{"compound": "VFePd4", "space_group": "#47", "method": "r²SCAN", "imaginary dielectric function ε2 (interband only) at 3 eV": 17, "imaginary dielectric function ε2 (interband only) at 5 eV": 5.5}
{"compound": "amorphous As30Se70", "method": "r2SCAN+rVV10", "remark": "a learned potential made the glass", "mean Born charge of As [e]": 1.78, "mean Born charge of Se [e]": -0.76}
{"compound": "TmRhGe", "space_group": "#62", "method": "r²SCAN", "remark": "metallic, and in good metals electrons carry most of the heat", "K/μ": 2.15, "longitudinal sound velocity vL [km s⁻¹]": 4.56, "S-wave velocity VS [km s⁻¹]": 2.44, "mean sound speed [km s⁻¹]": 2.73, "Debye characteristic temperature [K]": 310, "minimum lattice thermal conductivity κ_min [W m-1 K-1]": 0.77}
{"compound": "Sr4PtAu", "space_group": "P4/mmm", "method": "r²SCAN", "E_f [eV atom⁻¹]": -0.62}
{"compound": "Nb2MoSi2", "space_group": "#127", "method": "r²SCAN", "elastic tensor component C11 [GPa]": 396, "elastic tensor component C12 [GPa]": 141, "elastic tensor component C13 [GPa]": 145, "elastic tensor component C33 [GPa]": 310, "elastic tensor component C44 [GPa]": 155, "elastic tensor component C66 [GPa]": 132}
{"compound": "Fr2LaInCl6", "space_group": "#225", "method": "r2SCAN+rVV10", "hull distance [meV per atom]": 78, "volumetric mass density [g cm⁻³]": 3.99, "formation energy E_f calculated with spin–orbit coupling (SOC) [eV atom⁻¹]": -2.216}
{"compound": "KTlIn2Cl8", "space_group": "#82", "method": "r2SCAN+rVV10", "effective mass of electrons in the (001) plane [m_e]": 1.6, "electron effective mass along [001] [m_e]": 4.9}
{"compound": "N2O3", "space_group": "P212121", "method": "r2SCAN+rVV10", "modulus of rigidity (G) [GPa]": 4.7, "elastic modulus (E) [GPa]": 12.3, "Poisson's ratio ν": 0.30, "volumetric mass density [g cm⁻³]": 1.92, "hydrostatic bulk modulus [GPa]": 10.4, "universal anisotropic index": 0.69, "measured": "N2O3 (solid): density 1.782 g/cm³ (78 K)"}
{"compound": "post-perovskite MgGeO3", "method": "revTPSS", "calculated energy band gap [eV]": 3.12, "measured": "MgGeO3 (Pbca): optical gap 5.68 eV (polycrystal, 295 K, diffuse reflectance)"}
{"compound": "CePdBi", "space_group": "F-43m", "system": "at 300 K", "method": "r2SCAN+rVV10", "frequency below which phonons contribute 50% of κL [cm-1]": 51, "frequency below which phonons contribute 90% of κL [cm-1]": 93}
{"compound": "Sr2PdAuP2", "space_group": "#187", "method": "r²SCAN", "real part of the dielectric function at 633 nm": 7.7, "ε2 at 633 nm": 5.7}
{"compound": "Rh2S3(100) (Pbcn) grown on ZnAl2Te4(100) (I-4)", "method": "r2SCAN+rVV10", "ideal work of separation (W_sep) [J/m^2]": 0.46, "shortest distance across the interface [angstrom]": 2.63, "interfacial dipole shift [eV]": 0.87}
{"compound": "PdCu2Te6", "space_group": "P-31m", "system": "+1% biaxial strain in the (0001) plane", "method": "r²SCAN", "cell length a [angstrom]": 7.048, "lattice constant c [angstrom]": 5.085, "volumetric mass density [g cm⁻³]": 7.584, "average nearest-neighbor distance [angstrom]": 2.715, "shortest Cu nearest-neighbour distance [angstrom]": 2.720, "longest Cu bond length in the first coordination shell [angstrom]": 2.720}
{"compound": "VPd6Ga", "space_group": "#123", "method": "r²SCAN", "principal component of the electric field gradient at the vanadium site [×10²¹ V/m²]": -1.99, "electric field gradient asymmetry η at the vanadium nucleus": 0.00, "magnitude of e²qQ/h at the V site [MHz]": 2.50, "highest-frequency V NQR line [MHz]": 0.535, "principal component of the electric field gradient at the gallium site [×10²¹ V/m²]": 0.53, "electric field gradient asymmetry η at the gallium nucleus": 0.00}
{"compound": "HfZrO4", "space_group": "#18", "method": "HSE", "calculated direct band gap [eV]": 6.11, "bandgap calculated with spin–orbit coupling (SOC) [eV]": 6.10, "volumetric mass density [g cm⁻³]": 7.49, "energy relative to competing phases [meV per atom]": 29}
{"compound": "Zn3Ga6Ge2SiAs3P9", "space_group": "Cm", "method": "r²SCAN", "magnetization M [μB per atom]": 0.00}